First-principles data

Q: What does r²SCAN give for Mn5WNb4 (space group P4/mmm)?
A: The g(EF) is 0.37 per eV per atom.

Q: What does BEEF-vdW give for AlGa3As2Sb2(010) (space group Cm) (10.5 Å film)?
A: The surface electron affinity (EA) is 4.4 eV.

Q: What does HSE06 give for the Ag vacancy (V_Ag) in Al2Ag2TeSe3 (space group C2)?
A: The (-1/0) defect level above the top of the valence band is 0.09 eV and the (-1/0) defect level below the bottom of the conduction band is 2.10 eV.

Q: What does HSE06 give for TaLaON2(010) (space group Fmmm) (La2N2-terminated, with O beneath, from the bulk band edges)?
A: The surface ionization potential is 3.0 eV.

Q: What does HSE06 give for Al2GaN2Sb (space group I-4m2)?
A: The N(E) within ~0.2 eV of EF is 0.326 states/eV per atom.

Q: What does r2SCAN+U give for Fe2MgO5 (space group Cmcm) (at 300 K)?
A: The lattice thermal conductivity κL is 7.4 W/(m·K), the phonon thermal conductivity of the isotopically pure crystal is 7.4 W/(m·K), the κ_lat (grain size 100 nm) is 5.0 W/(m·K), the lattice thermal diffusivity (D_lat) is 2.6 mm²/s, the CV is 2.86 MJ/(m³ K) and the anharmonic phonon line width in % of frequency (heat-capacity-weighted average) is 2.8.

Task: estimate the r²SCAN result for B2 NiTi.
Answer: ε′(633 nm) 5.1 and absorptive part ε2 of the complex permittivity for 633 nm light 5.2

Q: What does r2SCAN+rVV10 give for I4/mmm In(001)/Pm-3n Nb3Te(100)?
A: The W_sep is 2.39 J/m2, the shortest nearest-neighbour distance across the interface is 2.86 Å and the Φ(In) − Φ(Nb3Te) is 0.332 eV.

Q: What does r2SCAN+rVV10 give for Cs2Rb2BeAs2 (space group R-3m)?
A: The cell volume per atom is 40 Å³/atom.

Q: What does r²SCAN give for VLiO2F2 (space group P21/m)?
A: The mean Bader effective charge QB of Li is 0.93 e, the mean Bader effective charge QB of V is 2.39 e, the mean Bader effective charge QB of O is -0.92 e and the mean Bader effective charge QB of F is -0.74 e.

Task: estimate the SevenNet-l3i5 (machine-learned potential) result for GaBP2 (space group P3m1).
Answer: shear modulus (VRH average) 50.29 GPa, modulus of elasticity (Hill average) 128.0 GPa, single-crystal elastic constant C11 134.2 GPa, single-crystal elastic constant C12 47.61 GPa, single-crystal elastic constant C13 62.84 GPa and single-crystal elastic constant C33 283.5 GPa

Q: What does LDA give for Pb2Si3C3 (space group Pm)?
A: The cell volume per atom is 15 Å³/atom.

Q: What does r2SCAN+rVV10 give for a-Ga-Zn-O (cation ratio Ga:Zn = 74:26) (remark: a learned potential made the glass)?
A: The density is 5.282 g/cm^3, the elastic modulus (E) is 105.727 GPa, the average cation coordination number is 4.449, the average bond length is 1.911 Å and the formation energy per atom is -1.905 eV per atom.

Task: estimate the AM05 result for Ga2NiCo2IrFe2 (space group P-4m2).
Answer: N(E) within ~0.4 eV of EF 0.744 states/eV per atom, degree of spin polarisation around EF -47.88 % and largest atomic spin magnetic moment 2.765 μ_B

Q: What does r2SCAN with HSE06 band edges give for TiSi2 on a Si(100) substrate, with Ag segregation (remark: this method failed its lab check)?
A: The n-SBH is 0.56 eV and the p-SBH is 0.56 eV.

Q: What does HSE06 give for Ta2CrSe6 (space group C2/m)?
A: The calculated band gap is 0.0 eV.

Task: estimate the r²SCAN result for a dilute Si impurity in Sc4SeS2 (space group R-3m) (remark: it replaces Se).
Answer: enthalpy of dissolution per solute atom at saturation 0.30 eV and volume change 0.3 Å³ per solute atom

Q: What does r²SCAN give for CoSc6P2 (space group P-62m)?
A: The compression modulus is 91 GPa.

Q: What does r²SCAN give for BiNa2F6 (space group P42/mnm)?
A: The Bi NQCC (absolute value) is 101 MHz and the max. NQR freq. (Bi) is 15.7 MHz.

Q: What does r²SCAN give for Ti3O(10-10) (space group P312) (Ti6O-terminated, with Ti6O2 beneath and, on the other side, Ti6O3-terminated, with Ti6O2 beneath)?
A: The average surface energy of the two slab faces is 2.38 J/m2 and the mean tensile surface stress averaged over in-plane directions is 1.8 N/m.

Task: estimate the r²SCAN result for Ga2AgPd (space group P4/nmm).
Answer: heat of formation -0.3 eV per atom

Q: What does r2SCAN+U give for Mg8Ni15RhO24 (space group Cmm2)?
A: The density is 5.83 g/cm^3 and the decomposition energy (negative if stable) is 37 meV per atom.

Q: What does r2SCAN+rVV10 give for C18H14Cl4N2O6 (space group P-1)?
A: The C44 is 9.2 GPa, the C55 is 15.7 GPa, the C66 is 16.1 GPa, the C14 is 5.3 GPa, the C15 is -13.2 GPa and the C16 is -6.1 GPa.

Task: estimate the LDA result for Au2NiPd3 (space group P4/mmm) (no spin) (remark: doubtful: it includes the strain energy of another functional's geometry).
Answer: E − E(FM start) 62.10 meV per Ni atom

Task: estimate the HSE06 result for interstitial H in Ag2AlBSe4 (space group I-4).
Answer: (-1/+1) defect level above the top of the valence band 0.97 eV and (-1/+1) defect level below the bottom of the conduction band 1.39 eV

Task: estimate the r²SCAN result for rock-salt PbTe (space group Fm-3m).
Answer: optical dielectric constant calculated with r2SCAN 22.72
Experimentally, it has an electronic permittivity of 32.8.

Task: estimate the r2SCAN+rVV10 result for NaNbCl6 (space group P21/c).
Answer: hole density-of-states effective mass 4.5 m0, valence-band effective DOS at 300 K 2.4e+20 cm⁻³ and VB1–VB2 splitting 0.00 eV

Task: estimate the HSE06 result for Ga2NiS4 (space group C2).
Answer: calculated min. direct gap 2.43 eV
In experiments on Ga2NiS4 (P-3m1), the smallest direct gap is 1.71 eV (0 K, direct absorption edge against temperature).

Task: estimate the r2SCAN+U result for LiBaMnO3 (space group Cmcm).
Answer: hole effective mass along c 3.5 m0, a-axis hole effective mass 8.4 m0 and hole eff. mass (b direction) 14 m0

Q: What does r²SCAN give for YCa2SbO6 (space group R-3)?
A: The electron effective mass for density of states calculations is 0.46 m0, the conduction-band effective DOS at 300 K is 7.8e+18 cm⁻³, the energy separation between the two lowest conduction bands is 1.07 eV, the mh* is 2.5 m0, the hole density-of-states effective mass is 5.4 m0 and the valence-band effective DOS at 300 K is 3.2e+20 cm⁻³.

Task: estimate the r²SCAN result for Fe4RuTi5 (space group P4/mmm) (+2.4% uniaxial strain along [110], other dimensions held).
Answer: mean nearest-neighbour (NN) spacing 2.565 Å, minimum first-shell distance around Ru 2.614 Å and maximum first-shell bond length around ruthenium 2.655 Å

Task: estimate the r²SCAN result for the neutral In vacancy (V_In) in SnIn4Pt6Nb2Hf4Sb (space group C2) (In-rich).
Answer: formation enthalpy 2.9 eV